Simulation summary

We ran r2SCAN on AuGa2 in Fm-3m and found that its phonon energy at 50% accumulation of the 77 K electrical resistivity is 6.8 meV.
When CsMnF4·2H2O in C2/c is calculated with r2SCAN+U, the Cs root mean square displacement (1D RMSD) at 298 K is 0.165 Å, the Mn root mean square displacement (1D RMSD) at 298 K is 0.129 Å, the O root mean square displacement (1D RMSD) at 298 K is 0.168 Å, the H root mean square displacement (1D RMSD) at 298 K is 0.192 Å and the F root mean square displacement (1D RMSD) at 298 K is 0.166 Å.
We ran PET-OMat-S (machine-learned potential) on CdHgVO₄ in Cm (remark: without LO-TO splitting) and found that its highest optical phonon frequency at Γ is 800 cm^-1.
When Hf₃TiCu₂ in P4mm is calculated with r2SCAN, the real permittivity ε′ at 633 nm is 2.6 and the imaginary part of the dielectric function at 633 nm is 23.
We ran HSE06 on ZrSnN2 in R3m and found that its E_f is -0.64 eV atom⁻¹.
Measurements on GdScO3 (Pnma) find a thermal conductivity of 3.5 W/(m K) (350 K, 3-omega). We ran r2SCAN on GdScO₃ (gadolinium scandate) in R3̄ (absolute temperature 300 K) and found that its a-axis phonon thermal conductivity κph is 6.8 W/mK, its lattice thermal conductivity along the b axis is 6.8 W/mK and its c-axis phonon thermal conductivity kph is 6.8 W/mK.
We ran r2SCAN on ScCoP in Pnma and found that its DOS(EF) is 0.30 per eV per atom.
We ran r2SCAN on GaSbO₄ (gallium antimonate) in I4₁md and found that its effective LO phonon energy ħω_LO is 76 meV.
When Ti₃N in R3̄c is calculated with r2SCAN, the lightness (L*) is 78, the CIE a* is -3, the b* coordinate in CIELAB colour space is 5 and the CIE 1976 a,b chroma is 6.
When ScP₅ in P2₁/m is calculated with r2SCAN, the largest phonon frequency in the Brillouin zone is 511 cm^-1, the average phonon frequency is 287 cm^-1, the equivalent Debye temperature for the first phonon frequency moment is 550 K, the largest phonon DOS gap is 80 cm^-1, the energy of zero-point lattice vibrations is 53.3 meV atom⁻¹ and the constant-volume specific heat capacity at 298 K is 0.627 J g⁻¹ K⁻¹.
When the Mg (101̄0)/1L-ZrS₂ contact is calculated with r2SCAN+rVV10, the energy per unit area to separate the interface into unrelaxed slabs is 1.122 J m⁻², the interfacial separation d_int is 1.901 Å, the contact work function is 3.785 eV and the vacuum level change (sheet-covered minus bare surface) is 1.445 eV.
When Sr₂Ag₃AlGe₄ in P4̄m2 is calculated with r2SCAN, the Al NQCC (absolute value) is 3.85 MHz and the max. NQR freq. (Al) is 1.16 MHz.